Computed values

crystal; symmetry; functional; result; experimental value
SrMnAgP; P4/nmm; r2SCAN; "modulus of rigidity (G) 23.9 GPa; elastic modulus (E) 61.9 GPa; Poisson ratio 0.29; ρ_calc 5.30 g/cm^3; modulus of hydrostatic compression 49.3 GPa; elastic anisotropy index Aᵁ 1.2"; -
HfTiO₄; P1̄; r2SCAN; "modulus of rigidity (G) 75.3 GPa; elastic modulus (E) 199 GPa; Poisson ratio 0.32; ρ_calc 7.40 g/cm^3; modulus of hydrostatic compression 168 GPa; elastic anisotropy index Aᵁ 2.1"; "HfTiO4 (Pbcn): density = 7.21 g/cm³; HfTiO4 (columbite-type (alpha-PbO2), disordered cations, Pbcn): bulk modulus = 147 GPa (ceramic, 300 K, high-pressure x-ray diffraction)"
Ba₄SI₃; P2/c; PBEsol; "modulus of rigidity (G) 14 GPa; elastic modulus (E) 36 GPa"; -
Hg₃OCl₄; P2₁3; r2SCAN+rVV10; "modulus of rigidity (G) 9 GPa; elastic modulus (E) 25 GPa"; -
MnCuAl₂; P4/mmm; r2SCAN; modulus of rigidity (G) 66 GPa; -
Zr₂RhGe; Pmc2₁; r2SCAN; "modulus of rigidity (G) 57.3 GPa; elastic modulus (E) 152 GPa; Poisson ratio 0.33; ρ_calc 7.92 g/cm^3; modulus of hydrostatic compression 145 GPa; elastic anisotropy index Aᵁ 0.90"; -
Cu₆Zn₅Al; Cmmm; r2SCAN; "modulus of rigidity (G) 44.3 GPa; elastic modulus (E) 120 GPa; Poisson ratio 0.35; ρ_calc 8.14 g/cm^3; modulus of hydrostatic compression 136 GPa; elastic anisotropy index Aᵁ 10"; -
Ca₃Co₂O₆; C2/c; r2SCAN+U; "modulus of rigidity (G) 68.2 GPa; elastic modulus (E) 177 GPa; Poisson ratio 0.29; ρ_calc 4.52 g/cm^3; modulus of hydrostatic compression 143 GPa; elastic anisotropy index Aᵁ 0.54"; Ca3Co2O6 (R-3c): bulk modulus = 154 GPa (powder, 295 K, synchrotron XRD in a diamond anvil cell to 32 GPa)
Sr₃TeO₆; P2₁/c; r2SCAN; "modulus of rigidity (G) 54.0 GPa; elastic modulus (E) 140 GPa; Poisson ratio 0.29; ρ_calc 5.42 g/cm^3; modulus of hydrostatic compression 113 GPa; elastic anisotropy index Aᵁ 0.46"; -
YVO4; I41/amd; r2SCAN; "modulus of rigidity (G) 53 GPa; elastic modulus (E) 141 GPa"; Young's modulus = 133 GPa
MgNi₂SbO₆; R3; r2SCAN+rVV10; "modulus of rigidity (G) 88 GPa; elastic modulus (E) 227 GPa"; -
HfCoAs; Pnma; PBEsol; "modulus of rigidity (G) 104 GPa; elastic modulus (E) 266 GPa"; -
Ti₄AuIn₃; P4/mmm; r2SCAN; "modulus of rigidity (G) 63.5 GPa; elastic modulus (E) 159 GPa; Poisson ratio 0.26; ρ_calc 8.21 g/cm^3; modulus of hydrostatic compression 109 GPa; elastic anisotropy index Aᵁ 0.37"; -
Li₃As; P6₃/mmc; r2SCAN+rVV10; "modulus of rigidity (G) 33 GPa; elastic modulus (E) 77 GPa"; -
corundum-type Ti₂O₃; R3̄c; r2SCAN; "modulus of rigidity (G) 96 GPa; elastic modulus (E) 254 GPa"; shear modulus = 93.92 GPa (α-Al2O3 type, 300 K, Hill average of single-crystal constants, ultrasonic pulse)
K₂FeP₂S₆; P2₁/c; r2SCAN; "modulus of rigidity (G) 9.7 GPa; elastic modulus (E) 24.6 GPa; Poisson ratio 0.27; ρ_calc 2.38 g/cm^3; modulus of hydrostatic compression 14.7 GPa; elastic anisotropy index Aᵁ 2.4"; -
C₈H₁₂N₂NiO₄S; Pmc2₁; r2SCAN+rVV10; "modulus of rigidity (G) 14.0 GPa; elastic modulus (E) 37.8 GPa; Poisson ratio 0.35; ρ_calc 1.99 g/cm^3; modulus of hydrostatic compression 38.4 GPa; elastic anisotropy index Aᵁ 5.3"; -
HfN; P6₃/mmc; r2SCAN; "modulus of rigidity (G) 190 GPa; elastic modulus (E) 464 GPa"; "HfN (Fm-3m): Young's modulus = 420 GPa (ceramic, 298 K, 5% porosity); HfN (rock salt, Fm-3m): shear modulus = 174 GPa"
Hf₄Rh₃Cu; I4/mmm; r2SCAN; "modulus of rigidity (G) 43.5 GPa; elastic modulus (E) 120 GPa; Poisson ratio 0.38; ρ_calc 13.1 g/cm^3; modulus of hydrostatic compression 158 GPa; elastic anisotropy index Aᵁ 0.58"; -
Fe₂OF₄; P2₁/c; r2SCAN+U; "modulus of rigidity (G) 35 GPa; elastic modulus (E) 91 GPa"; -
β′-LiNiPO₄; -; r2SCAN+U; "modulus of rigidity (G) 72.0 GPa; elastic modulus (E) 183 GPa; Poisson ratio 0.27; ρ_calc 3.99 g/cm^3; modulus of hydrostatic compression 134 GPa; elastic anisotropy index Aᵁ 0.18"; LiNiPO4 (Pnma): bulk modulus = 94 GPa (powder, synchrotron XRD in a diamond anvil cell to 39.7 GPa)
BaGeSi₃O₉; P6̄c2; r2SCAN; "modulus of rigidity (G) 70.4 GPa; elastic modulus (E) 180 GPa; Poisson ratio 0.28; ρ_calc 4.03 g/cm^3; modulus of hydrostatic compression 135 GPa; elastic anisotropy index Aᵁ 0.04"; -
Fe₄CoAlSi₄; R3m; r2SCAN; "modulus of rigidity (G) 135 GPa; elastic modulus (E) 342 GPa"; -
Sc₃Pt₂Ag₃; P6̄2m; r2SCAN; "modulus of rigidity (G) 37.1 GPa; elastic modulus (E) 99.6 GPa; Poisson ratio 0.34; ρ_calc 9.34 g/cm^3; modulus of hydrostatic compression 104 GPa; elastic anisotropy index Aᵁ 0.26"; -
GaVO3; R-3; r2SCAN+U; "modulus of rigidity (G) 89 GPa; elastic modulus (E) 237 GPa"; -
Ca₂PdSi₂; C2/m; r2SCAN; "modulus of rigidity (G) 41.3 GPa; elastic modulus (E) 104 GPa; Poisson ratio 0.27; ρ_calc 3.87 g/cm^3; modulus of hydrostatic compression 74.2 GPa; elastic anisotropy index Aᵁ 0.27"; -
alpha-PbO2; Pbcn; r2SCAN; "modulus of rigidity (G) 45.8 GPa; elastic modulus (E) 123 GPa; Poisson ratio 0.34; ρ_calc 9.66 g/cm^3; modulus of hydrostatic compression 122 GPa; elastic anisotropy index Aᵁ 0.64"; density = 9.8 g/cm³ (α, columbite, X-ray density), bulk modulus = 141 GPa (II)
CsNa₄Cu₃F₁₂; Im3̄; r2SCAN; "modulus of rigidity (G) 19.1 GPa; elastic modulus (E) 50.2 GPa; Poisson ratio 0.32; ρ_calc 3.95 g/cm^3; modulus of hydrostatic compression 45.4 GPa; elastic anisotropy index Aᵁ 0.27"; -
KIr₄GaAl₂Ge; P4/nmm; r2SCAN+rVV10; "modulus of rigidity (G) 43 GPa; elastic modulus (E) 104 GPa"; -
Mg2CoRhAs2; Ibam; r2SCAN; "modulus of rigidity (G) 52.2 GPa; elastic modulus (E) 134 GPa; Poisson ratio 0.28; ρ_calc 6.15 g/cm^3; modulus of hydrostatic compression 100 GPa; elastic anisotropy index Aᵁ 0.11"; -